Simulation summary

tetragonal Na2PtH4 in I4/mmm by DFT (PBEsol) => shear modulus (Hill average) 13.33 GPa, Young's modulus (Hill average) 34.00 GPa, elastic constant C11 51.71 GPa, elastic constant C12 10.52 GPa, elastic constant C13 13.36 GPa
zinc-blende AlP in F-43m, at 3 GPa by DFT (PBEsol) => shear modulus (Hill average) 45.70 GPa, Young's modulus (Hill average) 118.8 GPa, elastic constant C11 138.7 GPa, elastic constant C12 78.76 GPa, elastic constant C44 60.63 GPa
galena (lead sulfide) by DFT-LDA => shear modulus (Hill average) 33.98 GPa, Young's modulus (Hill average) 86.76 GPa, elastic constant C11 159.5 GPa, elastic constant C12 17.43 GPa, elastic constant C44 19.71 GPa, highest zone-centre vibration of the computed cell 128.8 cm⁻¹; vs measured: shear modulus 31.9 GPa (295 K, Voigt-Reuss-Hill average of measured elastic constants), Young's modulus 71.5 GPa (galena), C11 127 GPa (galena, single crystal, 298 K), C12 29.8 GPa (300 K), C44 23 GPa (300 K)
cubic ordered InSb0.75P0.25 in P-43m by DFT (PBEsol) => shear modulus (Hill average) 21.68 GPa, Young's modulus (Hill average) 56.42 GPa, highest zone-centre vibration of the computed cell 273.4 cm⁻¹, energy of mixing from InP and InSb in the F-43m structure 33.26 meV/atom, Poisson's ratio (Hill average) 0.301, Vickers hardness (empirical estimate) 3.273 GPa
hexagonal Nb2WCN2 in P-6m2 by MACE-MPA-0 (machine-learned potential) => shear modulus (Hill average) 110.0 GPa, Young's modulus (Hill average) 294.1 GPa, elastic constant C11 445.3 GPa, elastic constant C12 206.7 GPa, elastic constant C13 212.8 GPa, elastic constant C33 567.8 GPa
fcc iridium, at 12 GPa by PET-OMAD-S (machine-learned potential) => shear modulus (Hill average) 285.6 GPa, Young's modulus (Hill average) 697.9 GPa, elastic constant C11 734.9 GPa, elastic constant C12 259.7 GPa, elastic constant C44 322.9 GPa, Poisson's ratio (Hill average) 0.222; vs measured: Ir (A1 (fcc), Fm-3m) at ambient pressure: Poisson's ratio 0.262; Ir (Fm-3m) at ambient pressure: Young's modulus 517 GPa (polycrystal, annealed), C11 580 GPa (single crystal, 300 K), C44 256 GPa (single crystal, 300 K); Ir (fcc, Fm-3m) at ambient pressure: shear modulus 210 GPa (293 K), C12 242 GPa (298 K)
wurtzite zinc oxide by DFT (PBEsol) => shear modulus (Hill average) 40.71 GPa, Young's modulus (Hill average) 111.7 GPa, elastic constant C11 204.7 GPa, elastic constant C12 124.4 GPa, elastic constant C13 110.0 GPa; vs measured: shear modulus 45 GPa (hexagonal, 293 K, polycrystal average from single-crystal data), Young's modulus 125 GPa (polycrystal, 298 K), C11 209 GPa (zincite, single crystal, 298 K), C12 121.1 GPa (single crystal), C13 105.1 GPa (single crystal, 300 K)
O3-NaRhO2 by PET-OMAD-S (machine-learned potential) => shear modulus (Hill average) 67.48 GPa, Young's modulus (Hill average) 171.4 GPa, elastic constant C11 270.6 GPa, elastic constant C12 98.14 GPa, elastic constant C13 70.76 GPa, elastic constant C33 152.0 GPa